How well do first-principles methods describe Mn3O4 (I41/amd)?

Net moment: measured: 0.2643 μB (saturation moment per atom, spinel, single crystal, magnetometry); 0.264 μB (saturation moment per atom, body-centred tetragonal, 0 K); 0.267 μB (saturation moment per atom, in a field of 10 kOe) | calculated: r²SCAN+U 0 μB/atom; HSE06 0 μB/atom; PBE 0 μB/atom; r2SCAN 0 μB/atom; r²SCANh 0 μB/atom; r²SCAN+U+rVV10 0 μB/atom
Highest zone-center phonon (calculated without LO-TO splitting): measured: 660 cm⁻¹ (tetragonal spinel, single crystal, 300 K, Raman scattering) | calculated: r²SCAN+U 642 cm⁻¹; PBE 584 cm⁻¹; PBEsol, harmonic, on the crystal relaxed again in that 608 cm⁻¹; vdW-DF2 569 cm⁻¹; LDA 630 cm⁻¹; BEEF-vdW 579 cm⁻¹; PBEsol 599 cm⁻¹; r2SCAN 629 cm⁻¹; PBE0 677 cm⁻¹; vdW-DF3-opt2 593 cm⁻¹; optB88-vdW 591 cm⁻¹; MS2 635 cm⁻¹; HSE06 675 cm⁻¹; PET-OMat, harmonic, on a structure that the potential relaxed and DFT didn't 603 cm⁻¹
Lattice constant c: measured: 9.439 Å (tetragonal); 9.41 Å (hausmannite); 9.46 Å (295 K, diffraction) | calculated: r²SCAN+U 9.48 Å; HSEsol 9.383 Å; PBEsol 9.312 Å; HSE06 9.525 Å; vdW-DF-cx 9.347 Å; r²SCAN+rVV10 9.371 Å; PBE 9.57 Å; r²SCAN+D4 9.442 Å; BLYP 9.785 Å; BEEF-vdW 9.716 Å; r2SCAN 9.431 Å; rVV10 9.483 Å; PBE0 9.525 Å; rev-vdW-DF2 9.38 Å
Heat capacity at 300 K: measured: 139.66 J/(mol K) (heat capacity, hausmannite, 298 K); 139.7 J/(mol K) (heat capacity, 298.15 K, evaluated table of thermochemical data) | calculated: r²SCAN+U 136.5 J/(K mol Mn3O4)
Thermal expansion at 300 K: measured: 8.8 10⁻⁶/K (298 to 1073 K) | calculated: r²SCAN+U 7.1 10⁻⁶/K
Density: measured: 4.86 g/cm³ (hausmannite); 4.7 g/cm³ (hausmannite, printed as specific gravity) | calculated: r²SCAN+U 4.8 g/cm³; r2SCAN 4.88 g/cm³; PBE 4.8 g/cm³; HSE06 4.83 g/cm³; r²SCANh 4.88 g/cm³; r²SCAN+U+rVV10 4.85 g/cm³